DFT results

BaCuGaP2 (P21/c); HSE06; volume 20.6 Å³ per atom
Th5Rh2 (C2/c); PBEsol; resistivity at 300 K of a square wire 8 nm wide 112.3 μΩ cm
barium trimolybdate (No. 14); r²SCAN; powder d 0.00 pm/V; largest d with pump and harmonic polarised alike 0.00 pm/V
intermetallic CoAu₂CuSn₂ (No. 71), [100] axis strained uniaxially by -1.5%; PET-OMat-S (machine-learned potential) (remark: not the ground state); energy relative to the unstrained cell 0.854 meV/atom; uniaxial stress, positive in tension -0.994 GPa
actinium telluride (AcTe) (No. 225), (110) surface; LDA; work function 2.82 eV
A-type cerous oxide; MS-PBEl; theoretical band gap 0.00 eV [expt.: optical gap 2.4 eV (at an unstated temperature, on a single crystal)]
magnesium zirconium gold germanide (Mg₂ZrAu₄Ge) (No. 123); SevenNet-0 (machine-learned potential) (remark: without LO-TO splitting); top optical phonon 246 cm⁻¹
cadmium zinc sulfide (Cd₃Zn₄S₇) (No. 160); PBEsol; hole mass (harmonic mean over directions) 0.450 m_e; shear modulus (Hill average) 24.66 GPa; Young's modulus (Hill average) 66.11 GPa; elastic constant C11 105.1 GPa; elastic constant C12 49.08 GPa
amorphous Ta50Cu50; r²SCAN (remark: a learned potential made the glass; some cells are partly ordered); harmonic heat capacity (500 K) 0.201 J/(g K); harmonic heat capacity (600 K) 0.202 J/(g K)
titanium cobalt nickel silicide (TiCoNiSi) (No. 216); r²SCAN; reflectance (450 nm) 46 %; reflectance (550 nm) 42 %; reflectance (633 nm) 38 %; reflectance (650 nm) 40 %
Y4PdAl3 (P4/mmm); r²SCAN; electrons per atom (filled shells, Y 4d) 2.1; band centre from the Fermi level (filled shells, Y 4d) -2.21 eV; electrons per atom (filled shells, Pd 4d) 9.3; band centre from the Fermi level (filled shells, Pd 4d) -3.41 eV; electrons per atom (filled shells, Al 3p) 2.2; band centre from the Fermi level (filled shells, Al 3p) -2.25 eV
vanadium trifluoride (No. 88); r2SCAN+U; electrons per atom (filled shells, V 3d) 2.9; band centre from the valence band top (filled shells, V 3d) -2.64 eV; electrons per atom (filled shells, F 2p) 5.6; band centre from the valence band top (filled shells, F 2p) -5.16 eV